When Ga2AgO4H in R-3m, No. 166 is calculated with r2SCAN+rVV10, the ε(0) is 14.8.
When delta′-NbN (+1.2% biaxial strain parallel to (0001)) is calculated with GGA-PBEsol, the strain component in the direction normal to (0001) is -0.643 %.
We ran r²SCAN on ScMgKH6 in P-6m2, No. 187 and found that its hole effective mass (harmonic mean over directions) is 0.699 m0.
When WMgO4 in I4_1/a, No. 88 is calculated with r²SCAN, the mean atomic volume is 10.9 Å³ per atom. Measurements on WMgO4 (P2/c) find a volume of 11.00 Å³/atom (diffraction).
We ran PET-OMAD-S (machine-learned potential) on VTaN2 in P-6m2, No. 187 and found that its elastic modulus C44 is 197.5 GPa, its Hill-averaged Poisson ratio is 0.219, its longitudinal sound speed in the polycrystalline material is 7.293 km/s, its speed of sound (shear waves, polycrystal) is 4.375 km/s and its elastic Debye temperature θD is 678.3 K.
We ran evGW0 from r2SCAN on MgS2O7 in P2_1, No. 4 and found that its minimum direct band gap (evGW0) is 10.55 eV.
We ran r²SCAN on WAg2O4 in P31m, No. 157 and found that its mean atomic volume is 13.4 Å³ per atom.
When half-Heusler IrHfSb in F-43m, No. 216 (start: r²SCAN) is calculated with G0W0@r2SCAN, the minimum direct band gap Eg (G0W0 on r2SCAN) is 1.61 eV and the direct QP gap minus fundamental QP gap (G_0W_0 from r2SCAN) is 0.00 eV.
When Ag2Tm5Na3Te10 in P-3m1, No. 164 is calculated with HSEsol, the calculated density is 6.65 g/cc and the energy above the convex hull of competing phases is 25 meV/atom.
When Rh5Ga4Ge in R-3m is calculated with r²SCAN, the calculated density is 10.50 g/cc, the energy above the convex hull of competing phases is 69 meV/atom, the cohesive energy Ec is 4.87 eV atom⁻¹ and the N(EF) is 0.68 per eV per atom.
We ran r²SCAN on AlZn in Pm-3m, No. 221 (remark: doubtful: it includes the strain energy of another functional's geometry) and found that its energy relative to the Cm phase is 116.9 meV/atom.
When TiKOSe in Pmm2, No. 25 (+1.5% biaxial strain parallel to (100)) is calculated with HSE03, the magnetic moment per atom is 0.25 μ_B/atom.
When WPo3O9 in P6_3, No. 173 is calculated with r2SCAN+rVV10, the formation energy per atom is -1.49 eV atom⁻¹.
When CaLa2Si2Te2 in R-3m is calculated with r²SCAN, the mean atomic volume is 28.1 Å³ per atom.
When Ti2TlF7 in I4/mmm, No. 139 is calculated with r²SCAN, the mean atomic volume is 13.4 Å³ per atom.
When the (010) Al3BP4 surface in Cm, No. 8 (t_film = 7.4 Å) is calculated with PBE0@PBE, the E_vac − E_CBM is 3.33 eV.
When AlBaF5 in P2_1, No. 4 is calculated with r²SCAN, the calculated density is 4.64 g/cc, the energy above the convex hull of competing phases is -2 meV/atom and the cohesive energy Ec is 5.50 eV atom⁻¹. Experimentally, AlBaF5 (α, orthorhombic, P212121) has a density of 4.53 g/cm³ (powder).
We ran GGA-PBE on Ga2InLi2 in R-3m, No. 166 and found that its calculated density is 4.73 g/cc, its energy above the convex hull of competing phases is 60 meV/atom, its cohesive energy Ec is 2.36 eV atom⁻¹ and its N(EF) is 0.31 per eV per atom.
When the (100) surface of LiPt in Pm-3m is calculated with r2SCAN+rVV10, the surface energy σ is 1.68 J/m^2.
When antifluorite Rb2Te in Fm-3m, No. 225 is calculated with GGA-PBE, the mean atomic volume is 53.0 Å³ per atom.
We ran r²SCAN on AlKTe2 in I4/mcm, No. 140 and found that its ω_max(Γ) of the simulation cell is 344.3 cm-1.
When ZnLiN in F-43m, No. 216 (external pressure of 15 GPa) is calculated with GW (G0W0@PBEsol), the calculated E_gap is 2.17 eV. As measured, ZnLiN (F-43m) at ambient pressure has a band gap of 1.98 eV (photoacoustic spectroscopy).
We ran r²SCAN on Tl3SbS3 in R3m, No. 160 and found that its calculated density is 6.79 g/cc, its energy above the convex hull of competing phases is -8 meV/atom and its cohesive energy Ec is 2.96 eV atom⁻¹.
When NaTaO3 in R3c is calculated with GGA-PBEsol (remark: without LO-TO splitting), the ω_max(Γ) is 938 cm-1.
When Ti2CF2 in R-3m, No. 166 is calculated with r2SCAN+rVV10, the total solar absorptance of a smooth, flat surface is 46 %, the plasmonic FOM (−Re ε/Im ε) at 633 nm is 0.00, the reflectance R at λ = 633 nm is 47 % and the variation of reflectance R with polarisation at 633 nm is 5 points.
We ran GGA-PBE on Zr3NbN4 in Cmmm and found that its mean atomic volume is 11.8 Å³ per atom.
We ran PET-OMat-S+D3(BJ) (machine-learned potential) on a 2D sheet of ordered Zn0.75Cd0.25Cl2 in R-3m, No. 166 (1 ML) and found that its cleavage energy Ecl is 0.20 J/m^2.
We ran LDA on the (100) surface of NiZnAl4 in I422 (15.1 Å film) and found that its electron work function is 4.47 eV.
We ran GGA-PBE on Al2CuPt in P2/m, No. 10 and found that its mean atomic volume is 14.4 Å³ per atom.
When α-AlNaO2 is calculated with PBE0@PBE, the calculated minimum direct band gap is 7.453 eV.
When chalcopyrite ZnSnAs2 in I-42d is calculated with HSE, the calculated minimum vertical gap between the valence and conduction bands is 0.69 eV. Experiment gives ZnSnAs2 (I-42d) a band gap of 0.67 eV.
When CsGeIBr2 in P212121 is calculated with r2SCAN+rVV10, the mean atomic volume is 36.1 Å³ per atom.